crystal & space group & system & functional & remark & result & experimental value \\
\hline
BaAu₄SnSb₂ & P4/mmm, no. 123 & - & r²SCAN+rVV10 & - & permittivity at 633 nm (ε1) -3.8; permittivity at 633 nm (ε2) 25 & - \\
Ba2Fe2Ti4O13 & C2/m & - & r²SCAN+U & - & shear modulus 68.3 GPa; Young's modulus 177 GPa; Poisson ratio 0.29; density 4.85 g/cm³; hydrostatic bulk modulus 138 GPa; universal anisotropy index 0.48 & - \\
CuPt-ordered Ga₂PAs & - & - & HSE06 & - & calculated band gap 1.89 eV & Ga2PAs (alloy, F-43m): band gap 2.0 eV (300 K) \\
TaIrZn₂ & Pmmn, no. 59 & - & r²SCAN & - & absorption of a small sphere in water (400 to 700 nm) 12 μm²/μm³; absorption of a small sphere in water (700 to 1350 nm) 3.9 μm²/μm³ & - \\
GaAl₃O₆ & P-1, no. 2 & small electron polaron & r²SCAN & no self-trapped carrier was found & trapping energy 0.00 eV & - \\
La₄IrPt & C2/m, no. 12 & - & r²SCAN & - & elastic constant (C11) 41.2 GPa; elastic constant (C12) 41.0 GPa; elastic constant (C13) 28.3 GPa; elastic constant (C22) 59.0 GPa; elastic constant (C23) 26.2 GPa; elastic constant (C33) 73.4 GPa & - \\
WNi₂ & Immm, no. 71 & - & r²SCAN & - & lowest optical phonon at the zone centre (negative if imaginary) 141.0 cm⁻¹ & - \\
FeCrF₆ & R-3, no. 148 & at 600 K & r²SCAN+U & - & lattice thermal conductivity (a) 4.2 W/(m K); lattice thermal conductivity (b) 4.2 W/(m K); lattice thermal conductivity (c) 6.2 W/(m K) & - \\
NbMo₃CN₃ & P3m1, no. 156 & - & PBEsol & - & lowest optical phonon at the zone centre (negative if imaginary) 138.9 cm⁻¹ & - \\
Ba2TiAs2 & Ibam & - & r²SCAN+rVV10 & - & electrons per atom (filled shells, Ba 5p) 6.0; band centre from the Fermi level (filled shells, Ba 5p) -14.51 eV; electrons per atom (filled shells, Ti 3d) 3.0; band centre from the Fermi level (filled shells, Ti 3d) -2.02 eV; electrons per atom (filled shells, As 4s) 1.7; band centre from the Fermi level (filled shells, As 4s) -10.95 eV & - \\
KHgSbTe₃ & Cmc2₁, no. 36 & 121Sb Mössbauer spectrum & r²SCAN+rVV10 & - & isomer shift against InSb (Sb) -6.50 mm/s; quadrupole coupling (Sb) 0.54 mm/s; field gradient Vzz (Sb) -1.22 ×10²¹ V/m²; field gradient's asymmetry (Sb) 0.30 & - \\
CsYP₄O₁₂ & P2₁/c, no. 14 & - & r²SCAN shifted to the HSE06 gap & - & onset of direct absorption at 1 per μm 8.09 eV; calculated onset above band gap 0.43 eV; onset of direct absorption at 10 per μm 8.45 eV; direct absorption at 589 nm 0.00 per μm; efficiency of an ideal solar cell 0.5 μm thick by direct absorption 0.0 % & - \\
Ge13C & I-4m2 & -1% biaxial strain in the (001) plane & r²SCAN & - & lowest optical phonon at the zone centre (negative if imaginary) 52.17 cm⁻¹ & - \\
GdFeO3-type barium zirconium sulfide & - & - & r²SCAN and r²SCAN+rVV10 & - & highest polar longitudinal frequency 400 cm-1 & - \\
Pd₃Ga & P4/mbm, no. 127 & - & r²SCAN & - & electrons per atom (filled shells, Pd 4d) 9.3; band centre from the Fermi level (filled shells, Pd 4d) -2.70 eV; electrons per atom (filled shells, Ga 4s) 1.2; band centre from the Fermi level (filled shells, Ga 4s) -6.86 eV; electrons per atom (filled shells, Ga 4p) 1.9; band centre from the Fermi level (filled shells, Ga 4p) -3.85 eV & - \\
largely disordered Pb₃Pt/a-ZrO₂, interfacial oxygen 7 nm⁻² & - & - & r²SCAN with HSE06 band edges & a learned potential made the glass; doubtful & hole barrier 3.081 eV & - \\
WRh₂Pt₄ & C2/m, no. 12 & - & r²SCAN & - & states at the Fermi level 0.77 per eV per atom & - \\
Hf₂NbC₃ & P-3m1, no. 164 & - & PBEsol with spin–orbit coupling & - & plasma energy (a) 4.6 eV; plasma energy (c) 4.8 eV & - \\
CdSnAs₂ (100) [I-42d]/ZnSnAs₂ (100) [I-42d] heterointerface, lattice match 3 & - & - & r²SCAN+rVV10 with dielectric-dependent hybrid r²SCAN band edges & not checked against measurements & valence offset (film less substrate) -0.04 eV; conduction offset (film less substrate) -0.48 eV & - \\
InSn₂Bi & I4/mmm, no. 139 & - & r²SCAN+rVV10 & - & mean Bader charge (In) 0.19 e; mean Bader charge (Sn) 0.00 e; mean Bader charge (Bi) -0.19 e & - \\
Ba₂CoO₄ & P2₁/c, no. 14 & - & r²SCAN+U & - & magnetic moment 0.00 μB per atom & - \\
Zn₄FeSe₅ & R3m, no. 160 & - & r²SCAN & - & distance to the next valence band of its spin 0.08 eV & - \\
Rb2UO2Cl4·2H2O & P-1 & - & r²SCAN & - & vibrational free energy (50 K) 108 meV/atom; vibrational free energy (100 K) 103 meV/atom; vibrational free energy (200 K) 84 meV/atom; vibrational free energy (298 K) 56 meV/atom; vibrational free energy (600 K) -64 meV/atom; vibrational free energy (1000 K) -276 meV/atom & - \\
HgGa₄Sb₄Te & R3m, no. 160 & mobile electrons & r²SCAN with spin–orbit coupling & The undoped crystal's own electrons and holes change the coefficient by 10 μV/K or more up to 10¹⁸ per cm³ at 600 K and up to 10¹⁹ at 900 K, and the second set's often at heavier doping and lower temperature too. Those values hang on the gap, and on giving electrons and holes the same relaxation time. r2SCAN can close a real gap. HSE06 gives these bands a gap of 0.34 eV & Seebeck coefficient at 900 K (doping 1e+18 per cm³) -175 μV/K; Seebeck coefficient at 900 K (doping 1e+19 per cm³) -229 μV/K; Seebeck coefficient at 900 K (doping 1e+20 per cm³) -172 μV/K & - \\